First-principles data

Cr2Co3Ir3 (Fmmm) (+1.5% uniaxial strain along [100]) was studied in SevenNet-l3i5 (machine-learned potential), where its volume equals 12.4 Å³/atom.
La4PdO7 (C2/m) was studied in PET-OMAD-S (machine-learned potential), where its volume equals 15.3 Å³/atom. Experimentally, it has a volume of 15.51 Å³/atom (diffraction).
calcium ferrite-type CaAl2O4 (Pnma) (+1.5% biaxial strain in the (001) plane) was studied in PET-OMat-S (machine-learned potential), where its volume equals 9.9 Å³/atom. When unstrained CaAl2O4 (P21/c) is measured, the volume is 12.73 Å³/atom (diffraction).
hexagonal boron nitride (-3.6% uniaxial strain along [1-100]) was studied in GFN1-xTB (tight binding), where its volume equals 9.0 Å³/atom. In experiments on unstrained BN (P63/mmc), the volume is 9.04 Å³/atom (diffraction).